Calculated properties

Pt4FePd3 [P4/mmm] by HSE → average DOS within approximately ±0.2 eV of the Fermi level 0.637 states/eV per atom, spin polarization P close to the Fermi level 11.42 %, maximum local spin moment 3.561 Bohr magnetons
Pd3Ca2Sb [R-3m] by HISS+SOC → average DOS within approximately ±0.2 eV of the Fermi level 0.447 states/eV per atom
RuCoIr6 [P4/mmm], at 2.5 GPa by LDA → average DOS within approximately ±0.2 eV of the Fermi level 1.132 states/eV per atom
Cd2Ti [P6/mmm] by MS2 → average DOS within approximately ±0.2 eV of the Fermi level 0.962 states/eV per atom, mean Fermi speed 2.797 10⁵ m/s, spin polarization P close to the Fermi level 15.99 %, maximum local spin moment 0.653 Bohr magnetons
Zr2SbS [R3m], fixed Ti2SbS cell by LDA → average DOS within approximately ±0.2 eV of the Fermi level 0.486 states/eV per atom, mean Fermi speed 5.828 10⁵ m/s
TiPd7 [Fm-3m], at 3 GPa by LAK → average DOS within approximately ±0.2 eV of the Fermi level 1.000 states/eV per atom
Sn3CuBa [I4mm], fixed BaPdSn3 cell by GGA-PBEsol → average DOS within approximately ±0.2 eV of the Fermi level 0.268 states/eV per atom
Ag3O2 [R-3m] by GGA-PBEsol → average DOS within approximately ±0.2 eV of the Fermi level 0.793 states/eV per atom, polycrystalline shear modulus in the Voigt-Reuss-Hill approximation 7.14 GPa, polycrystalline Young's modulus (Hill) 20.34 GPa, stiffness matrix element C11 53.00 GPa, stiffness matrix element C12 43.14 GPa, stiffness matrix element C13 36.79 GPa
TiIn2AlO6 [R3] by LDA → average DOS within approximately ±0.2 eV of the Fermi level 0.507 states/eV per atom, spin polarization P close to the Fermi level 88.22 %, maximum local spin moment 0.567 Bohr magnetons
VZrSb [I4/mmm], (001) slab, 14.3 Å thick by r²SCAN → average DOS within approximately ±0.2 eV of the Fermi level 0.720 states/eV per atom
PtZr3Hf3Sb2 [P-62m] by optB88-vdW → average DOS within approximately ±0.2 eV of the Fermi level 0.666 states/eV per atom
Ga2PN [P4/mmm], +2.4% equibiaxial strain in (001), other strain components zero by r²SCAN → average DOS within approximately ±0.2 eV of the Fermi level 0.452 states/eV per atom, mean Fermi speed 4.959 10⁵ m/s, strain energy 14.49 meV/atom, average in-plane stress (σxx + σyy)/2 (tensile > 0) 6.653 GPa
AlAg2Ni3 [C2/m] by TASK → average DOS within approximately ±0.2 eV of the Fermi level 0.428 states/eV per atom
Sn3C2Si3 [P3m1] by mBEEF → average DOS within approximately ±0.2 eV of the Fermi level 0.316 states/eV per atom
AuZrGe2 [P4/nmm] by GGA-PBEsol → average DOS within approximately ±0.2 eV of the Fermi level 0.418 states/eV per atom, polycrystalline shear modulus in the Voigt-Reuss-Hill approximation 59.17 GPa, polycrystalline Young's modulus (Hill) 154.1 GPa, stiffness matrix element C11 194.3 GPa, stiffness matrix element C12 115.8 GPa, stiffness matrix element C13 93.15 GPa
CrLaAs2, (11-20) film, approximately 8 Å thick, indexed in the unit cell of the ordered structure by HSEsol → average DOS within approximately ±0.2 eV of the Fermi level 0.212 states/eV per atom, spin polarization P close to the Fermi level 47.61 %, maximum local spin moment 3.260 Bohr magnetons
Cr2Y2C3 [C2/m], -1% biaxial strain parallel to (001) by HSE → average DOS within approximately ±0.2 eV of the Fermi level 0.382 states/eV per atom, strain energy 2.621 meV/atom, average in-plane stress (σxx + σyy)/2 (tensile > 0) -3.151 GPa
Ni2PtSc3 [P4/mmm] by rev-vdW-DF2 → average DOS within approximately ±0.2 eV of the Fermi level 0.618 states/eV per atom
L10 NiPt [P4/mmm], -1.2% biaxial strain in the (100) plane by r²SCAN-L → average DOS within approximately ±0.2 eV of the Fermi level 1.165 states/eV per atom, mean Fermi speed 3.686 10⁵ m/s, spin polarization P close to the Fermi level -55.34 %, maximum local spin moment 0.765 Bohr magnetons, strain energy 4.518 meV/atom, average in-plane stress (σxx + σyy)/2 (tensile > 0) -4.030 GPa [lab value: unstrained Ni0.5Pt0.5 (alloy, Fm-3m): ordered moment 0.28 μB (for Ni, magnetic diffuse neutron scattering)]
MoWSi4 [Cmmm] by GGA-PBEsol → average DOS within approximately ±0.2 eV of the Fermi level 0.084 states/eV per atom, polycrystalline shear modulus in the Voigt-Reuss-Hill approximation 195.6 GPa, polycrystalline Young's modulus (Hill) 455.6 GPa, Poisson's ratio (Hill) 0.164, longitudinal acoustic velocity (polycrystalline average) 7.731 km s⁻¹, polycrystalline shear wave velocity 4.899 km s⁻¹
NiPtCoMn [Pmmm], +1.5% biaxial strain parallel to (001) by LDA → average DOS within approximately ±0.2 eV of the Fermi level 1.436 states/eV per atom, mean Fermi speed 2.382 10⁵ m/s, spin polarization P close to the Fermi level -16.84 %, maximum local spin moment 3.281 Bohr magnetons
Fe2PtNiN [P4/mmm], at 5 GPa by r²SCAN → average DOS within approximately ±0.2 eV of the Fermi level 0.539 states/eV per atom, spin polarization P close to the Fermi level -66.75 %, maximum local spin moment 2.842 Bohr magnetons, orbital magnetic moment of the most magnetic element 0.046 Bohr magnetons
CaRhPtO6 [P312] by GGA-PBEsol → average DOS within approximately ±0.2 eV of the Fermi level 0.455 states/eV per atom, spin polarization P close to the Fermi level -17.72 %, polycrystalline shear modulus in the Voigt-Reuss-Hill approximation 43.91 GPa, polycrystalline Young's modulus (Hill) 115.6 GPa, stiffness matrix element C11 217.7 GPa, stiffness matrix element C12 119.7 GPa
CuWNi2 [P4/mmm] by HSE03 → average DOS within approximately ±0.2 eV of the Fermi level 0.380 states/eV per atom, mean Fermi speed 6.557 10⁵ m/s